Simulation summary

Crystal; Symmetry; measured; Theory; Remark; Enthalpy of formation [eV atom⁻¹]
Sm(NO3)3·6H2O; P-1; formation enthalpy -1.0247 eV/atom (hexahydrate); r²SCAN+rVV10; -; -1.10
BeGaBO4; I-4; -; HSE06 hybrid DFT; -; -2.41
Mg3Cd; P6_3/mmc; formation enthalpy -22.6 kJ/mol for Mg3Cd, or -0.0586 eV/atom (298 K); revPBE+D3; -; -0.09
TiNbCu6; P4/mmm; -; SevenNet-0 (machine-learned potential); -; 0.01
Na2O (sodium oxide); P4_2/mnm; Na2O (Fm-3m): formation enthalpy -415.9 kJ/mol (298 K); DFT-LDA; -; -1.41
CoPd; P4/mmm; -; r2SCAN meta-GGA; -; 0.06
ScCoIr; Imma; -; r2SCAN meta-GGA; -; -0.65
C12H10F3N3O; P-1; -; r²SCAN+rVV10; -; -0.30
Zr2TaPd; P4/mmm; -; r2SCAN meta-GGA; -; -0.31
IrRu2; Immm; -; DFT (PBEsol); -; 0.01
Ga16W2O24Se3S; Cm; -; HSE06+D3; -; -1.81
La8Ir3PdAu4; R-3m; -; r2SCAN meta-GGA; -; -0.85
NaNd2FeO6; P21/c; -; r²SCAN+U; -; -2.61
Cu3PSeS3; Pmn2_1; -; r²SCAN+rVV10; -; -0.32
Sc4Co; I4/m; -; DFT-LDA; doubtful: it includes the strain energy of another functional's geometry; -0.16
YRuIrSi2; I-4m2; -; HSE06 hybrid DFT; doubtful: it includes the strain energy of another functional's geometry; -1.22
NbW2AlN4; P3m1; -; r²SCAN+SOC; -; -0.62
C54 titanium disilicide; -; formation enthalpy -170.9 kJ/mol (powder, high-temperature calorimetry); rev-vdW-DF2; -; -0.55
LaPd4Zn2; I4/mmm; -; PET-OMat-S (machine-learned potential); -; -0.65
Ca5MnN5; Pbcm; -; r2SCAN meta-GGA; -; -1.03
Ru12Zn2P7; P-6; -; r2SCAN meta-GGA; -; -0.49
Sc2Mg2N; P-3m1; -; vdW-DF-cx; -; -0.87
Pb2SeTe; P-6m2; -; r2SCAN meta-GGA; -; -0.47
IrAsS4; C2/m; -; r²SCAN+rVV10; -; -0.35
Zr2C (dizirconium carbide); P-3m1; -; rMS-RPBEl; -; -0.67
ZrHfCu; P4/nmm; -; optB86b-vdW; doubtful: it includes the strain energy of another functional's geometry; -0.16
K3AgNi2Cl9; P-3m1; -; r²SCAN+U; -; -1.39
AgTiWO6; C2/c; -; r2SCAN meta-GGA; -; -2.11
AuAlSeS; Pma2; -; vdW-DF3-opt1; -; -0.65
ZrTe2Br5; C2/m; -; r²SCAN+rVV10; -; -1.05
Ti3NbPd2; P4/mmm; -; r2SCAN meta-GGA; -; -0.36
Ga2TeSe4; C2/m; -; optB88-vdW; doubtful: it includes the strain energy of another functional's geometry; -0.40